First-principles data

## LaCuAl6 (space group P4/mmm)
r2SCAN results
remark: metallic, and in good metals electrons carry most of the heat
κ_el at room temperature from the Wiedemann–Franz relation: 31 W/m·K
bulk/shear modulus ratio: 1.72
longitudinal wave velocity: 6.08 km/s
S-wave velocity V_S: 3.48 km/s
average speed of sound: 3.86 km/s
Debye characteristic temperature: 430 K
minimal lattice thermal conductivity (k_min): 1.0 W/m·K

## Ti2MoB2 (space group P4/mbm)
r2SCAN results
remark: metallic, and in good metals electrons carry most of the heat
κ_el at room temperature from the Wiedemann–Franz relation: 55 W/m·K
bulk/shear modulus ratio: 1.40
longitudinal wave velocity: 8.49 km/s
S-wave velocity V_S: 5.13 km/s
average speed of sound: 5.67 km/s
Debye characteristic temperature: 749 K
minimal lattice thermal conductivity (k_min): 2.1 W/m·K

## Ta5Nb3 (space group P4/mmm)
r2SCAN results
remark: metallic, and in good metals electrons carry most of the heat
κ_el at room temperature from the Wiedemann–Franz relation: 40 W/m·K
bulk/shear modulus ratio: 3.67
longitudinal wave velocity: 4.39 km/s
S-wave velocity V_S: 1.96 km/s
average speed of sound: 2.21 km/s
Debye characteristic temperature: 251 K
minimal lattice thermal conductivity (k_min): 0.67 W/m·K

## LaPdPt2Si2 (space group P-3m1)
r2SCAN results
remark: metallic, and in good metals electrons carry most of the heat
κ_el at room temperature from the Wiedemann–Franz relation: 37 W/m·K
bulk/shear modulus ratio: 2.89
longitudinal wave velocity: 4.52 km/s
S-wave velocity V_S: 2.20 km/s
average speed of sound: 2.47 km/s
Debye characteristic temperature: 280 K
minimal lattice thermal conductivity (k_min): 0.72 W/m·K

## YZn12 (space group I4/mmm)
r2SCAN results
remark: metallic, and in good metals electrons carry most of the heat
κ_el at room temperature from the Wiedemann–Franz relation: 73 W/m·K
bulk/shear modulus ratio: 1.57
longitudinal wave velocity: 4.88 km/s
S-wave velocity V_S: 2.86 km/s
average speed of sound: 3.17 km/s
Debye characteristic temperature: 382 K
minimal lattice thermal conductivity (k_min): 0.97 W/m·K

## ordered Ta0.5Nb0.5W0.5Mo0.5 (space group F-43m)
r2SCAN results
remark: metallic, and in good metals electrons carry most of the heat
κ_el at room temperature from the Wiedemann–Franz relation: 150 W/m·K
bulk/shear modulus ratio: 3.13
longitudinal wave velocity: 5.00 km/s
S-wave velocity V_S: 2.37 km/s
average speed of sound: 2.66 km/s
Debye characteristic temperature: 310 K
minimal lattice thermal conductivity (k_min): 0.83 W/m·K

## Nb4Al3 (space group P6/mmm)
r2SCAN results
remark: metallic, and in good metals electrons carry most of the heat
κ_el at room temperature from the Wiedemann–Franz relation: 15 W/m·K
bulk/shear modulus ratio: 1.77
longitudinal wave velocity: 6.73 km/s
S-wave velocity V_S: 3.82 km/s
average speed of sound: 4.25 km/s
Debye characteristic temperature: 495 K
minimal lattice thermal conductivity (k_min): 1.2 W/m·K

## Ti4GaC2 (space group Cmcm)
r2SCAN results
remark: metallic, and in good metals electrons carry most of the heat
κ_el at room temperature from the Wiedemann–Franz relation: 23 W/m·K
bulk/shear modulus ratio: 1.48
longitudinal wave velocity: 8.07 km/s
S-wave velocity V_S: 4.81 km/s
average speed of sound: 5.33 km/s
Debye characteristic temperature: 674 K
minimal lattice thermal conductivity (k_min): 1.8 W/m·K

## Rh3InAl2 (space group P4/mmm)
r2SCAN results
remark: metallic, and in good metals electrons carry most of the heat
κ_el at room temperature from the Wiedemann–Franz relation: 120 W/m·K
bulk/shear modulus ratio: 2.06
longitudinal wave velocity: 5.90 km/s
S-wave velocity V_S: 3.20 km/s
average speed of sound: 3.57 km/s
Debye characteristic temperature: 438 K
minimal lattice thermal conductivity (k_min): 1.2 W/m·K

## Nb2GaC (space group R-3m)
r2SCAN results
remark: metallic, and in good metals electrons carry most of the heat
κ_el at room temperature from the Wiedemann–Franz relation: 22 W/m·K
bulk/shear modulus ratio: 2.28
longitudinal wave velocity: 6.06 km/s
S-wave velocity V_S: 3.19 km/s
average speed of sound: 3.56 km/s
Debye characteristic temperature: 434 K
minimal lattice thermal conductivity (k_min): 1.2 W/m·K

## Nb3W (space group Fm-3m)
r2SCAN results
remark: metallic, and in good metals electrons carry most of the heat
κ_el at room temperature from the Wiedemann–Franz relation: 66 W/m·K
bulk/shear modulus ratio: 5.59
longitudinal wave velocity: 4.82 km/s
S-wave velocity V_S: 1.83 km/s
average speed of sound: 2.08 km/s
Debye characteristic temperature: 239 K
minimal lattice thermal conductivity (k_min): 0.70 W/m·K

## hcp Al (space group P63/mmc)
r2SCAN results
remark: metallic, and in good metals electrons carry most of the heat
κ_el at room temperature from the Wiedemann–Franz relation: 300 W/m·K
bulk/shear modulus ratio: 3.08
longitudinal wave velocity: 6.75 km/s
S-wave velocity V_S: 3.21 km/s
average speed of sound: 3.61 km/s
Debye characteristic temperature: 427 K
minimal lattice thermal conductivity (k_min): 1.2 W/m·K
experimental value: Al (Fm-3m): longitudinal speed of sound 6300 m/s (293 K), transverse speed of sound 3.04 km/s (polycrystal, 295 K), mean speed of sound 3.42 km/s (Debye average of CRC Handbook measured speeds); Al (phase not stated): Debye temperature 418 K (1 to 20 K, calorimetric)

## tetragonal Nb5Ge3, at 300 K
r2SCAN results
remark: metallic, and in good metals electrons carry most of the heat; the lattice part leaves out scattering by electrons, so may be too high
κ_el at room temperature from the Wiedemann–Franz relation: 21 W/m·K
lattice thermal conductivity along the a axis: 13 W/m·K
lattice contribution to the b-axis thermal conductivity: 13 W/m·K
lattice part of the thermal conductivity along c: 10 W/m·K

## ZrIr2Zn (space group P4/mmm)
r2SCAN results
remark: metallic, and in good metals electrons carry most of the heat
κ_el at room temperature from the Wiedemann–Franz relation: 75 W/m·K
bulk/shear modulus ratio: 2.63
longitudinal wave velocity: 4.78 km/s
S-wave velocity V_S: 2.40 km/s
average speed of sound: 2.69 km/s
Debye characteristic temperature: 322 K
minimal lattice thermal conductivity (k_min): 0.86 W/m·K

## Ni2TaIn (space group Fm-3m)
r2SCAN results
remark: metallic, and in good metals electrons carry most of the heat
PBEsol Wiedemann-Franz electronic thermal conductivity κ_el at room temperature: 16 W/m·K
bulk/shear modulus ratio: 3.06
longitudinal wave velocity: 4.83 km/s
S-wave velocity V_S: 2.31 km/s
average speed of sound: 2.59 km/s
Debye characteristic temperature: 318 K
minimal lattice thermal conductivity (k_min): 0.89 W/m·K

## LaIrCu (space group Imma)
r2SCAN results
remark: metallic, and in good metals electrons carry most of the heat
κ_el at room temperature from the Wiedemann–Franz relation: 16 W/m·K
bulk/shear modulus ratio: 3.45
longitudinal wave velocity: 3.89 km/s
S-wave velocity V_S: 1.78 km/s
average speed of sound: 2.01 km/s
Debye characteristic temperature: 227 K
minimal lattice thermal conductivity (k_min): 0.60 W/m·K